First-principles data

Electrons in P6Sn2Sr5 in Pbam, orthorhombic was studied in HSE06 with spin–orbit coupling, where its thermopower at 900 K for a doping level of 1e+18 cm⁻³ equals -507 uV/K, its thermopower at 900 K for a doping level of 1e+19 cm⁻³ equals -325 uV/K and its thermopower at 900 K for a doping level of 1e+20 cm⁻³ equals -166 uV/K.
B2 TiNi in Pm-3m was studied in DFT-r2SCAN (remark: metallic, and in good metals electrons carry most of the heat), where its bulk-to-shear modulus ratio equals 5.06, its longitudinal sound velocity equals 5.77 km/s, its transverse sound velocity equals 2.28 km/s, its Debye sound velocity vD equals 2.59 km/s, its Debye temperature (ΘD) equals 325 K and its lower limit of lattice thermal conductivity equals 1.0 W/m·K. As measured, TiNi (P21/m) has a Debye temperature of 356.5 K (polycrystal, calorimetric, relaxation calorimetry).
Within r2SCAN with spin–orbit coupling, (C12H10O4N2)Cl2 in C2, monoclinic is found to have a spin-orbit-induced spin splitting in the valence band of 19 meV and a spin splitting ΔCB of 0.00 meV.
AuInPt2 in P4/mmm, tetragonal was studied in RPA@r2SCAN (remark: doubtful: it includes the strain energy of another functional's geometry), where its heat of formation equals -0.38 eV atom⁻¹.
Within DFT-r2SCAN, 6H-H3MgRb is found to have a bulk-to-shear modulus ratio of 1.16, a longitudinal sound velocity of 5.12 km/s, a transverse sound velocity of 3.25 km/s, a Debye sound velocity vD of 3.57 km/s, a Debye temperature (ΘD) of 438 K and a lower limit of lattice thermal conductivity of 1.1 W/m·K.
Within optPBE-vdW, Cd substituting for In (site 2 of 2) in SrLa5In4 in P4/mmm (1 in 16) is found to have a near-Fermi-level density of states (DOS, window half-width ≈ 0.4 eV) of 1.147 states/eV per atom.
Within SevenNet-l3i5 (machine-learned potential), Bi2Mg6NP in Fm-3m, cubic is found to have a V/N of 20.5 Å3/atom.
TbVO3 in Pnma was studied in r2SCAN+U, where its bulk modulus B0 equals 200 GPa.
Li8Hg in I4/mmm was studied in DFT-r2SCAN, where its 589 nm reflectivity equals 88.13 %, its n(589 nm) equals 0.390, its extinction coefficient κ (λ = 589 nm) equals 3.347, its n(193 nm) equals 0.583 and its extinction coefficient κ (λ = 193 nm) equals 0.835.
Within DFT-r2SCAN, hexagonal tungsten bronze-type AlF3(010) is found to have a surface energy σ of 0.89 J m⁻².
Within r2SCAN+U, AgAsNiO5 in P-1, triclinic is found to have a main component Vzz of the EFG tensor at Ag of -8.32 ×10²¹ V/m², an EFG asymmetry parameter η at the Ag site of 0.57, a main component Vzz of the EFG tensor at Ni of -2.61 ×10²¹ V/m², an EFG asymmetry parameter η at the Ni site of 0.66, a magnitude of the Ni quadrupole coupling constant of 10.2 MHz and a highest Ni NQR frequency of 5.47 MHz.
Within r2SCAN with spin–orbit coupling, RhPt6Zn in P4/mmm is found to have an upper limit of the energy product of 11 kJ/m³ and a magnetic polarization J (spin only) of 0.24 T.
SO2 in P212121 (+3% shear strain between [001] and [010]) was studied in rVV10 (remark: without LO-TO splitting), where its highest phonon wavenumber at q = 0 (without LO–TO splitting) equals 1237 1/cm. Experimentally, unstrained SO2 (Aea2) has a highest zone-centre phonon of 1322 cm⁻¹ (infrared absorption).
Within MACE-MPA-0 (machine-learned potential), Sc3CoAl3Sn2 in P-62m is found to have a V/N of 19.1 Å3/atom.
Within DFT-r2SCAN, HfNi2Zr2 in C2/m, monoclinic is found to have a ρ of 8.90 g/cm^3, a formation energy ΔEcp relative to the most competing phases of 28 meV per atom, a cohesive energy of the solid of 5.76 eV atom⁻¹ and a density of states at the Fermi level of 0.77 per eV per atom.
CsLaTe2 in R3m, rhombohedral was studied in DFT-PBEsol, where its arithmetic mean of the Voigt and Reuss shear moduli equals 13.34 GPa, its modulus of elasticity (Hill average) equals 34.18 GPa, its elastic tensor component C11 equals 42.05 GPa, its elastic tensor component C12 equals 17.50 GPa and its elastic tensor component C13 equals 17.12 GPa.
Within DFT-r2SCAN, O5PSb in C2/c, monoclinic (at 300 K) is found to have a median MFP of heat-carrying phonons of 32 nm, a median group velocity of heat-carrying phonons of 3.4 km/s and a median τph (heat carriers) of 8.1 ps.
Within DFT-r2SCAN, IrO6TiY in C2/c, monoclinic is found to have a Néel temperature TN of 54 K, a magnetic ordering temperature in the mean-field approximation of 78 K, an energy width of the spin-wave spectrum of 42 meV and a maximum spin wave speed c_max of 9.0 km/s.
N vacancy in BeCN2 in I-4m2 was studied in DD-RSH-CAM (remark: further charges may be stable), where its (-2/+1) defect level above the top of the valence band equals 4.50 eV, its (-2/+1) defect level below the bottom of the conduction band equals 1.96 eV, its (-3/-2) defect level above the top of the valence band equals 5.77 eV and its (-3/-2) defect level below the bottom of the conduction band equals 0.69 eV.
F8MnZn3 in Cm, monoclinic was studied in r2SCAN+U, where its mean Bader charge on zinc atoms equals 1.53 e, its mean Bader charge on manganese atoms equals 1.66 e and its mean Bader charge on fluorine atoms equals -0.78 e.
Cl on O's site in CaV2O6 in C2/m (site 4i at 0.09 0 0.73) was studied in r2SCAN with HSE06 band edges, where its ZPL energy for hole capture by the 0 charge state equals 2.59 eV, its Franck–Condon shift for hole capture at charge 0 equals 0.73 eV, its ⟨ħω⟩ (h⁺ capture, initial q = 0) equals 85 meV, its lower bound to the Huang-Rhys S factor for hole capture at a centre in charge state 0 equals 8.6, its classical barrier ΔEb for non-radiative hole capture in the 0 charge state equals 1.19 eV and its emission peak energy for radiative hole capture in charge state 0 equals 1.86 eV.
Si vacancy in CaMgSi in Pnma was studied in DD-RSH-CAM (remark: further charges may be stable), where its (+1/+2) defect level above the top of the valence band equals 0.16 eV, its (+1/+2) defect level below the bottom of the conduction band equals 0.05 eV, its (0/+1) defect level above the top of the valence band equals 0.19 eV and its (0/+1) defect level below the bottom of the conduction band equals 0.01 eV.
GaIrMg4 in I4/mcm, tetragonal was studied in DFT-r2SCAN, where its iridium 5d density of states at the Fermi energy per eV per iridium atom equals 0.47, its gallium 4s density of states at the Fermi energy per eV per gallium atom equals 0.046 and its gallium 4p density of states at the Fermi energy per eV per gallium atom equals 0.54.
Within DFT-HSE06, Ba3O9PaZr2 in P-3m1, trigonal is found to have a computed Eg^dir of 1.02 eV.